With EV93, we obtain for tetragonal HgCdC4N4Se4 [I-4, tetragonal] a mean electronic relative permittivity of 3.527, a long-wavelength refractive index (mean over directions) of 1.878 and a birefringence (extraordinary less ordinary index) of -0.142. With r2SCAN+U, we obtain for monoclinic CoTl2F6 [C2/m, monoclinic] a sizes of spin moments (with spin-orbit coupling, Co) of 3.06 μB and a sizes of spin moments (with spin-orbit coupling, F) of 0.11 μB. Calculations on a magnesium-on-yttrium substitution in orthorhombic CuYBaTe2Se [Cmcm, orthorhombic] with r2SCAN+rVV10 with HSE06 band edges yield a transition level above valence band (0/-1) of 0.03 eV and a transition level below conduction band (0/-1) of 1.24 eV. Calculations on a polonium-site vacancy in hexagonal LaHPo [P-6m2, hexagonal] with r2SCAN with HSE06 band edges (remark: further charges may be stable) yield a unpaired electrons (charge +2) of 0.00, a unpaired electrons (charge +1) of 1 and a unpaired electrons (charge 0) of 0.00. Calculations on tetragonal SnSr4S5 [I4/mmm, tetragonal] with DFT (PBEsol) yield a lowest optical phonon at the zone centre (negative if imaginary) of -93.26 cm⁻¹. Calculations on orthorhombic lanthanum vanadite (LaVO3) [Pnma, orthorhombic] with r2SCAN meta-GGA yield a density of 6.56 g/cm³ and a cohesive energy of 6.71 eV/atom. Calculations on rhombohedral GaZnPS [R3m, rhombohedral] (at 300 K) with r2SCAN meta-GGA yield a frequency below which heat is carried (50%) of 49 cm-1 and a frequency below which heat is carried (90%) of 112 cm-1. With HSE06 hybrid DFT, we obtain for monoclinic cesium chromium tribromide (CsCrBr3) [C2/c, monoclinic] a calculated least direct gap of 2.85 eV. Calculations on triclinic V7S8 [P-1, triclinic] with r2SCAN meta-GGA yield a spin polarisation of current of 50 %. With r2SCAN+rVV10 with HSE06 band edges, we obtain for Mo0.25W0.75Se2 on PtTeSe an electron barrier from the lower sheet into the upper of 0.868 eV. With r2SCAN meta-GGA, we obtain for tetragonal Pt4B [P4/nmm, tetragonal] a formation energy of -0.1 eV per atom. With DFT (PBEsol), we obtain for hexagonal zinc sulfide (ZnS) [P6_3mc, hexagonal] (+0.5% uniaxial strain along [1-100]) a volume of 19 Å³ per atom. In the lab, unstrained ZnS (16-layer polytype, P63mc) shows a volume of 19.78 Å³/atom (diffraction). With r2SCAN+U+rVV10, we obtain for triclinic vanadium(III) chloride (VCl3) [P-1, triclinic] (at 600 K) a lattice thermal conductivity of 2.1 W/(m K), an isotopically pure lattice thermal conductivity of 2.1 W/(m K), a lattice thermal conductivity in 100 nm grains of 1.7 W/(m K), a lattice thermal diffusivity of 1.2 mm²/s, an isochoric heat capacity of 1.75 MJ/(m³ K) and a heat capacity weighted anharmonic linewidth percent of frequency of 4.6. With SOGGA, we obtain for monoclinic niobium diarsenide (NbAs2) [C2/m, monoclinic] (-3% biaxial strain in the (100) plane) a volume of 17 Å³ per atom. As measured, unstrained NbAs2 (C2/m) has a volume of 18.01 Å³/atom (295 K, diffraction). With r2SCAN+U and HSE06, we obtain for SrCr2SnO6 [R3] (remark: signs depend on the cell's orientation) a piezoelectric stress coefficient (e11) of -0.56 C/m², a piezoelectric stress coefficient (e14) of 0.02 C/m², a piezoelectric stress coefficient (e15) of 0.15 C/m², a piezoelectric stress coefficient (e22) of -0.15 C/m², a piezoelectric stress coefficient (e31) of 0.24 C/m² and a piezoelectric stress coefficient (e33) of 1.49 C/m². Calculations on triclinic Ge3PO4F3 [P1, triclinic] with r2SCAN meta-GGA yield an electronic permittivity of 2.92, an ionic permittivity of 5.79, a refractive index of 1.71, a birefringence of 0.044, a reflectance below the gap of 0.068 and an electronic polarisability of 16.8 Å³ per formula unit.